Simulation summary

1. Bi2GeTeO8 (space group C2): r²SCAN volume 13.0 Å³ per atom
2. AlFe₄Mn (space group Pmma): r²SCAN volume 12.3 Å³ per atom
3. Cu₂Nd₂Ba₄O₉ (space group P4̄n2): r²SCAN volume 16.3 Å³ per atom [measured: volume 16.60 Å³/atom (diffraction)]
4. CdPb₂SeS₂ (space group C2/c): r²SCAN volume 25.5 Å³ per atom
5. PdCrTiO6 (space group P42nm): r²SCAN volume 10.2 Å³ per atom
6. MgEuBaAs₂ (space group Cmc2₁): r2SCAN+rVV10 volume 29.0 Å³ per atom
7. ordered ReAs₁.₅P₂.₅ (space group P1): PET-OMat-S (machine-learned potential) volume 17.6 Å³ per atom
8. TiSi2C3 (space group P3m1), at 5 GPa: MS0 volume 11.0 Å³ per atom
9. ZnPd₃Sr₂Ge₄ (space group P4̄m2), uniaxial strain ∥ [001]: -1%: PET-OMat-S (machine-learned potential) volume 20.4 Å³ per atom
10. BaPdSiGe2 (space group I4mm), +3% biaxial strain in the (100) plane: HSE volume 21.6 Å³ per atom
11. La₃SbO₇ (space group P1̄): r²SCAN volume 15.3 Å³ per atom
12. Pt2InGa (space group Pmmn): r²SCAN volume 18.4 Å³ per atom
13. Pt₂LuB (space group P6₂22): r2SCAN+rVV10 volume 15.6 Å³ per atom
14. IrNb₂S₆ (space group C2/m): r2SCAN+rVV10 volume 19.6 Å³ per atom
15. InBiTe₂ (space group R3̄m): r2SCAN+rVV10 volume 32.8 Å³ per atom
16. La₄Se₂Br₃ (space group P3̄m1): r2SCAN+rVV10 volume 30.3 Å³ per atom